DFT results

Formula  Space group  Case  expt.  Functional  Remark  Result
A15 Nb3Pt  Pm-3n  -  -  r2SCAN meta-GGA  -  lowest zone-center optical phonon frequency (negative if imaginary) 56.23 cm-1; average linear thermal expansion coefficient at room temperature 6.413 ppm/°C; Grüneisen coefficient at a temperature of 300 K 1.769; heat capacity at constant pressure (300 K) 99.36 J/(mol K); S(298.15 K) 145.12 J/(mol K)
AgBi₂PuO₈  C2/m, no. 12  -  -  r2SCAN meta-GGA  -  E_above_hull 74 meV per atom; cohesive energy (E_coh) 4.19 eV atom⁻¹; density of states at the Fermi level 0.07 per eV per atom; unrenormalised electronic heat capacity coefficient 1.9 mJ/(mol K²); mass density 8.09 g/cm^3; formation energy per atom including spin-orbit coupling -1.370 eV atom⁻¹
CuAgIrBr₆  R3, no. 146  under biaxial strain of +2.4% in the (0001) plane, other dimensions fixed  -  PBEsol+DMFT  -  γ_el 31.113 mJ/(mol K²)
Cs₆K₃AlSb₄  P6₃/mmc, no. 194  -  -  r²SCAN+rVV10  -  heat capacity C_v at 50 K 234 J/(mol K); heat capacity C_v at 100 K 304 J/(mol K); heat capacity C_v at 200 K 335 J/(mol K); heat capacity C_v at 298 K 343 J/(mol K); heat capacity C_v at 600 K 347 J/(mol K); heat capacity C_v at 1000 K 349 J/(mol K)
MgTi₂  I4/mmm, no. 139  -  -  r2SCAN meta-GGA  -  E_above_hull 32 meV per atom; cohesive energy (E_coh) 3.66 eV atom⁻¹; density of states at the Fermi level 0.48 per eV per atom; unrenormalised electronic heat capacity coefficient 3.39 mJ/(mol K²); mass density 3.53 g/cm^3
alpha-quartz SiO2  P3221  -  linear thermal expansion coefficient 14 10⁻⁶/K (quartz, 293 to 473 K), linear thermal expansion coefficient 14 10⁻⁶/K (quartz, in the basal plane, 273 to 373 K), linear thermal expansion coefficient 6.8 10⁻⁶/K (along c, 293 K), Grüneisen parameter 0.653 (quartz, from expansion, bulk sound velocity and Cp at atmospheric pressure), heat capacity 44.4 J/(mol K) (quartz, 300 K, constant stress)  PET-OMAD-S (machine-learned potential)  -  lowest zone-center optical phonon frequency (negative if imaginary) 123.2 cm-1; average linear thermal expansion coefficient at room temperature 5.536 ppm/°C; in-plane (⊥ c) coefficient of linear thermal expansion at room temperature 4.587 ppm/°C; α_c at room temperature 7.434 ppm/°C; Grüneisen coefficient at a temperature of 300 K 0.286; heat capacity at constant pressure (300 K) 45.69 J/(mol K)
GeTe  R3̄m, no. 166  -  GeTe (R3m): cohesive energy 589 kJ/mol (heats of formation), Sommerfeld coefficient 1.32 mJ/(mol K²) (low-temperature calorimetry), formation enthalpy -49.5 kJ/mol (powder, 298 K); GeTe (rhombohedral, low-temperature, R3m): density 6.29 g/cm³ (x-ray density)  r²SCAN+rVV10  -  E_above_hull 0.0 meV per atom; cohesive energy (E_coh) 3.35 eV atom⁻¹; density of states at the Fermi level 0.03 per eV per atom; unrenormalised electronic heat capacity coefficient 0.16 mJ/(mol K²); mass density 5.84 g/cm^3; formation energy per atom including spin-orbit coupling -0.061 eV atom⁻¹
Ca₂LaNbO₆  R3, no. 146  -  -  r2SCAN meta-GGA  -  phonon entropy at 50 K 15 J/(mol K); phonon entropy at 100 K 53 J/(mol K); phonon entropy at 200 K 140 J/(mol K); phonon entropy at 298 K 214 J/(mol K); phonon entropy at 600 K 369 J/(mol K); phonon entropy at 1000 K 491 J/(mol K)
Y2Cu3Ga2  C2/m  -  -  r2SCAN meta-GGA  -  E_above_hull 63 meV per atom; cohesive energy (E_coh) 4.10 eV atom⁻¹; density of states at the Fermi level 0.47 per eV per atom; unrenormalised electronic heat capacity coefficient 7.70 mJ/(mol K²); mass density 6.76 g/cm^3
full-Heusler Fe₂TiSn  -  -  -  r2SCAN meta-GGA  -  phonon entropy at 50 K 6.8 J/(mol K); phonon entropy at 100 K 32.0 J/(mol K); phonon entropy at 200 K 81.6 J/(mol K); phonon entropy at 298 K 117.2 J/(mol K); phonon entropy at 600 K 184.4 J/(mol K); phonon entropy at 1000 K 234.4 J/(mol K)
K2Pt(CN)4  Pccn  -  -  r2SCAN meta-GGA  -  heat capacity C_v at 50 K 69 J/(mol K); heat capacity C_v at 100 K 121 J/(mol K); heat capacity C_v at 200 K 179 J/(mol K); heat capacity C_v at 298 K 207 J/(mol K); heat capacity C_v at 600 K 235 J/(mol K); heat capacity C_v at 1000 K 253 J/(mol K)
Cs3LiU2Se6  C2/m  -  -  r²SCAN+rVV10  -  E_above_hull 11 meV per atom; cohesive energy (E_coh) 4.25 eV atom⁻¹; density of states at the Fermi level 0.19 per eV per atom; unrenormalised electronic heat capacity coefficient 5.4 mJ/(mol K²); mass density 5.83 g/cm^3; formation energy per atom including spin-orbit coupling -1.582 eV atom⁻¹
MgIrRhAl  F4̄3m, no. 216  under biaxial strain of +1% in the (001) plane  -  PBEsol+DMFT  -  γ_el 2.580 mJ/(mol K²)
CePSe  C2/m, no. 12  -  -  r2SCAN meta-GGA  -  E_above_hull 0.0 meV per atom; cohesive energy (E_coh) 5.00 eV atom⁻¹; density of states at the Fermi level 0.16 per eV per atom; unrenormalised electronic heat capacity coefficient 1.11 mJ/(mol K²); mass density 5.74 g/cm^3
TaRuIrGa  I4̄m2, no. 119  -  -  r2SCAN meta-GGA  -  E_above_hull 48 meV per atom; cohesive energy (E_coh) 6.66 eV atom⁻¹; density of states at the Fermi level 0.25 per eV per atom; unrenormalised electronic heat capacity coefficient 2.36 mJ/(mol K²); mass density 15.22 g/cm^3; formation energy per atom including spin-orbit coupling -0.606 eV atom⁻¹
ordered Ti₀.₅Hf₀.₅Ir  P4/mmm, no. 123  at the lattice parameters of ScHfIr₂  -  PBEsol+DMFT  -  γ_el 4.860 mJ/(mol K²)
Mg₄IrAu₃  P4/mmm, no. 123  -  -  r2SCAN meta-GGA  -  E_above_hull 6 meV per atom; cohesive energy (E_coh) 3.58 eV atom⁻¹; density of states at the Fermi level 0.25 per eV per atom; unrenormalised electronic heat capacity coefficient 4.64 mJ/(mol K²); mass density 10.93 g/cm^3; formation energy per atom including spin-orbit coupling -0.552 eV atom⁻¹
Mg₆Pd₂Ga  Immm, no. 71  -  -  r2SCAN meta-GGA  -  E_above_hull 39 meV per atom; cohesive energy (E_coh) 2.75 eV atom⁻¹; density of states at the Fermi level 0.34 per eV per atom; unrenormalised electronic heat capacity coefficient 7.11 mJ/(mol K²); mass density 4.09 g/cm^3
K₃SbSe₄  R3c, no. 161  -  -  r²SCAN+rVV10  -  heat capacity C_v at 50 K 95.2 J/(mol K); heat capacity C_v at 100 K 153.6 J/(mol K); heat capacity C_v at 200 K 184.8 J/(mol K); heat capacity C_v at 298 K 192.8 J/(mol K); heat capacity C_v at 600 K 197.6 J/(mol K); heat capacity C_v at 1000 K 199.2 J/(mol K)
ScO₂  C2/m, no. 12  -  -  r2SCAN meta-GGA  -  phonon entropy at 50 K 0.9 J/(mol K); phonon entropy at 100 K 6.0 J/(mol K); phonon entropy at 200 K 24.9 J/(mol K); phonon entropy at 298 K 44.1 J/(mol K); phonon entropy at 600 K 87.9 J/(mol K); phonon entropy at 1000 K 124.2 J/(mol K)
H₂V₂O₅  C2/m, no. 12  under biaxial strain of -2.4% in the (001) plane  -  PBEsol+DMFT  -  γ_el 41.841 mJ/(mol K²)
ZnGa₆Al₁₂  R3̄, no. 148  -  -  r2SCAN meta-GGA  -  E_above_hull 116 meV per atom; cohesive energy (E_coh) 3.13 eV atom⁻¹; density of states at the Fermi level 0.36 per eV per atom; unrenormalised electronic heat capacity coefficient 16.1 mJ/(mol K²); mass density 4.07 g/cm^3
AlYHfZrOx glass (Al:Y:Hf:Zr = 49:24:18:9)  -  -  -  r²SCAN+rVV10  a learned potential made the glass  vibrational entropy S_vib at room temperature 2.09 k_B per atom; ZPE 76.7 meV per atom
V4MnAl  C2/m  -  -  r2SCAN meta-GGA  -  E_above_hull 119 meV per atom; cohesive energy (E_coh) 4.39 eV atom⁻¹; density of states at the Fermi level 0.77 per eV per atom; unrenormalised electronic heat capacity coefficient 10.98 mJ/(mol K²); mass density 5.87 g/cm^3
Sc₄PBr₅  C2/m, no. 12  -  -  r²SCAN+rVV10  -  E_above_hull 13 meV per atom; cohesive energy (E_coh) 4.53 eV atom⁻¹; density of states at the Fermi level 0.34 per eV per atom; unrenormalised electronic heat capacity coefficient 7.9 mJ/(mol K²); mass density 4.23 g/cm^3
V₂CrGa  P4₂/mmc, no. 131  -  -  r2SCAN meta-GGA  -  E_above_hull 42 meV per atom; cohesive energy (E_coh) 4.09 eV atom⁻¹; density of states at the Fermi level 0.43 per eV per atom; unrenormalised electronic heat capacity coefficient 4.00 mJ/(mol K²); mass density 6.68 g/cm^3
Zr3Ni2AuZn3  P-62m  -  -  r2SCAN meta-GGA  -  E_above_hull 0.0 meV per atom; cohesive energy (E_coh) 4.28 eV atom⁻¹; density of states at the Fermi level 0.57 per eV per atom; unrenormalised electronic heat capacity coefficient 12.15 mJ/(mol K²); mass density 8.85 g/cm^3; formation energy per atom including spin-orbit coupling -0.488 eV atom⁻¹
Ni6InSb  P-6m2  on the lattice of Pd6InSb  -  PBEsol+DMFT  -  γ_el 37.280 mJ/(mol K²)
VRu4Ga3  I4/mmm  -  -  r2SCAN meta-GGA  -  E_above_hull 1 meV per atom; cohesive energy (E_coh) 5.25 eV atom⁻¹; density of states at the Fermi level 0.66 per eV per atom; unrenormalised electronic heat capacity coefficient 12.48 mJ/(mol K²); mass density 10.3 g/cm^3
LaCo₁₃  Fm3̄c, no. 226  -  -  a learned potential, quasi-harmonic to first order, at constant pressure, without any electrons' part, on a structure that the potential relaxed and DFT didn't  -  C_p at room temperature (MLIP) 332 J/(mol K)
Cs2TiOF4  Cmcm  -  -  r2SCAN meta-GGA  -  heat capacity C_v at 50 K 77.6 J/(mol K); heat capacity C_v at 100 K 116.0 J/(mol K); heat capacity C_v at 200 K 154.4 J/(mol K); heat capacity C_v at 298 K 172.0 J/(mol K); heat capacity C_v at 600 K 190.4 J/(mol K); heat capacity C_v at 1000 K 196.0 J/(mol K)
ScWFe  Imma, no. 74  -  -  PBEsol+DMFT  -  γ_el 10.746 mJ/(mol K²)